[r2SCAN+D4] AgPS₃ [C2/m]: density = 3.69 g/cm3, formation energy ΔE_cp relative to the most competing phases = 1 meV per atom
[GGA-PBEsol] TaHfC2 [P-3m1], on the lattice of TaNbC2: intrinsic resistivity at 300 K = 26.8 μΩ cm
[GGA-PBEsol] D03 AlCu₃, pressurized to 20 GPa: volume per atom = 10.8 Å^3/atom
[r²SCAN] ScTh₂Si₆ [P6/mmm]: ΔE_f = -0.52 eV per atom
[PBEsol+D3(BJ)] Mg2TiO4 [Fd-3m], on the lattice of Mg2SiO4: lowest optical phonon frequency at Γ (imaginary shown as negative) = 198.8 cm⁻¹, average ε_∞ = 3.824, zero-frequency electronic refractive index (directional average) = 1.956, signed birefringence (n_ε − n_ω) = 0.000 [expt.: unstrained Mg2TiO4 (cubic, Fd-3m): refractive index 1.959 (at 589 nm)]
[GW (G0W0 from r2SCAN)] Sn₂NaF₅ [Ccce], start: r²SCAN: calculated bandgap = 5.78 eV
[HSE] RaPTe₃ [P2₁/c]: calculated bandgap = 1.68 eV
[r²SCAN] Ag₂Sr₂I [P-6m2]: density = 5.07 g/cm3, formation energy ΔE_cp relative to the most competing phases = 16 meV per atom, E_coh = 2.89 eV per atom, DOS at E_F = 0.45 per eV per atom
[PET-MAD-S 1.6+D3(BJ) (machine-learned potential)] In₂SeS [Pm], two-dimensional crystal, 1-layer: cleavage energy = 0.29 J m⁻²
[GGA-PBE] beta-ErH2 [Fm-3m] (remark: 4f moments left out): net magnetic moment μ = 0.00 μB/atom
[RPBE] +2% strained Os(0001) at 1000 Pa and 25 °C (remark: counted from water less hydrogen): energy of oxygen in the adsorbed state = -0.20 eV
[PBEsol+D3(BJ)] KLaTe2 [R-3m]: volume per atom = 35.6 Å^3/atom [expt.: volume 38.36 Å³/atom (diffraction)]
[r2SCAN+rVV10] Fe₂Sr₃O₅Br₂ [I4/mmm]: volume per atom = 16.5 Å^3/atom [expt.: volume 16.56 Å³/atom (diffraction)]
[r2SCAN+rVV10] Cd7In2Te10 [C2]: ΔE_f = -0.50 eV per atom
[r2SCAN+U] MnCs₂O₄ [Pnma] (remark: the magnetic order is undecided): largest atomic magnetic moment = 0.82 μ_B, net magnetization = 0.08 T, lowest energy among non-FM spin configurations, referenced to FM = 0.0 meV per magnetic atom
[r²SCAN] half-Heusler PtMgSb: density = 9.09 g/cm3, formation energy ΔE_cp relative to the most competing phases = -101 meV per atom, E_coh = 4.10 eV per atom, DOS at E_F = 0.40 per eV per atom
[SevenNet-0 (machine-learned potential)] Co2P [Fm-3m]: ΔE_f = -0.57 eV per atom [expt.: Co2P (Pnma): formation enthalpy -45 kcal/mol (298 K)]
[r²SCAN] Sm₄O₄S₃ [Amm2] (remark: 4f levels left out): calculated bandgap = 2.52 eV
[r²SCAN] HfPdAu2 [Pmn21]: volume per atom = 17.1 Å^3/atom
[r2SCAN+rVV10] Ta₂Mn₂KN₅ [Cmc2₁]: ΔE_f = -0.92 eV per atom
[GLLB-SC] stishovite (SiO₂) [P4₂/mnm]: hole effective mass m_h* harmonically averaged over directions = 1.275 m_e
[PET-MAD-S 1.6 (machine-learned potential)] WTiN [P4/nmm] (remark: without LO-TO splitting): highest-frequency Γ mode without LO–TO splitting = 554 cm⁻¹
[GGA-PBE] NaMgPd2 [P4/mmm]: density = 6.11 g/cm3, formation energy ΔE_cp relative to the most competing phases = 34 meV per atom, E_coh = 2.91 eV per atom, DOS at E_F = 0.24 per eV per atom
[PET-MAD-S 1.6 (machine-learned potential)] SnBeS₂ [P3m1]: ΔE_f = -0.68 eV per atom
[r²SCAN] SnTiBa₂N₄ [P4/nmm]: net magnetic moment μ = 0.00 μB/atom
[r2SCAN+rVV10] UNBr [Pmmn]: density = 7.44 g/cm3, formation energy ΔE_cp relative to the most competing phases = 99 meV per atom, E_coh = 5.83 eV per atom
[r²SCAN] Cs3CuI2F3 [P-1]: volume per atom = 34.8 Å^3/atom
[r2SCAN+rVV10] Be₁₁C₄N₂ [P3m1]: calculated bandgap = 1.02 eV
[r2SCAN+rVV10] NbOCl₂ [C2]: ε_s = 12.8
[GGA-PBEsol] RhAg₃ [P-6m2] (remark: without LO-TO splitting): highest-frequency Γ mode without LO–TO splitting = 203 cm⁻¹
[PET-OMat-S (machine-learned potential)] MoZr₂HfN₄ [C2/m] (remark: without LO-TO splitting): highest-frequency Γ mode without LO–TO splitting = 583 cm⁻¹
[the study of a defect (r2SCAN, against HSE06's band edges)] AlInS₃ [I4₁/amd], point defect P_S: defect formation energy E_f (E_F at midgap, most favorable chemical potentials) = 0.98 eV